Calculated properties

monoclinic Rb₂FeO₃ [C2/c, no. 15], transition: Néel by r2SCAN+U fit to orders -> Curie-Weiss temperature from energy mapping -247 K, width of the magnon spectrum from mapping the energies of magnetic orders onto a spin model 33 meV, spin-wave velocity vsw from exchange constants fitted to different magnetic orders 13.3 km/s
SrOsOF4 [C2/c] by r²SCAN -> maximum spin polarization of the current over all directions 0.0 %, maximal altermagnetic spin-splitting energy 0.00 eV, mean altermagnetic band splitting 0.000 eV, altermagnetic (AM) stabilisation energy ΔE = min(E_non-AM) − min(EAM) -0.3 meV per magnetic atom
V2O3F [Pc] by PBE+U -> maximum atomic magnetic moment μ_max 1.47 μB, μ_0M_s 0.55 T, lowest energy among non-FM spin configurations, referenced to FM 6 meV per magnetic atom
K2HfS3 [P63/mcm] by r²SCAN -> magnetization M 0.0 μB/atom
monoclinic MgZnMo₂O₈ [C2/m, no. 12] by r²SCAN -> magnetization M 0.0 μB/atom
tetragonal Ca₃Co₂O₅Br₂ [I4/mmm, no. 139] by r2SCAN+rVV10 -> D_calc 4.36 g/cm³, formation energy ΔEcp relative to the most competing phases 101 meV atom⁻¹, E_coh per atom 5.00 eV/atom
Ge, doped with 10^20.45 cm⁻³ Ga, grown at 700 °C with 10^−4 bar of hydrogen, annealed at 600 °C by VASP (PBEsol with hybrid band edges) -> log₁₀ of the hole density in cm⁻³ 20.45, acceptor binding energy 0.00817 eV
tetragonal LiZnSb [P4/nmm, no. 129] by SevenNet-0 (machine-learned potential) -> bulk modulus 34 GPa
monoclinic LaTaO₃(TeO₃) [C2/m, no. 12], spin-unpolarized by PBE -> calculated minimum direct energy gap 2.59 eV
tetragonal BaPdGe₂As [I4mm, no. 107] by r²SCAN -> magnetization M 0.0 μB/atom
hexagonal MgFe₆Ge₆ [P6/mmm, no. 191] by r²SCAN -> D_calc 7.34 g/cm³, formation energy ΔEcp relative to the most competing phases 25 meV atom⁻¹, E_coh per atom 4.14 eV/atom, N(EF) 0.25 per eV per atom [experiment: density 7.3 g/cm³]
NiAs-type MgTe by HSEsol -> calculated minimum direct energy gap 2.83 eV, calculated electronic band gap Eg with SOC included 1.23 eV, D_calc 4.93 g/cm³, formation energy ΔEcp relative to the most competing phases 10 meV atom⁻¹ [experiment: MgTe (F-43m): band gap 3.6 eV; MgTe (phase not stated): band gap 3.49 eV; MgTe (wurtzite, P63mc): density 3.85 g/cm³]
Pb2NbMoSe4 [Pmm2] by rev-vdW-DF2 -> magnetization M 0.0 μB/atom
Tl2Sn2TeS2 [R-3m] by HSE06+D3 -> magnetization M 0.0 μB/atom
macedonite (PbTiO₃), under 12 GPa by HSE06 -> calculated direct band gap 2.765 eV
δ′-NbN [P63/mmc], -0.5% biaxial strain in the (0001) plane by PBEsol -> lowest zone-center optical phonon frequency (negative if imaginary) 180.8 cm-1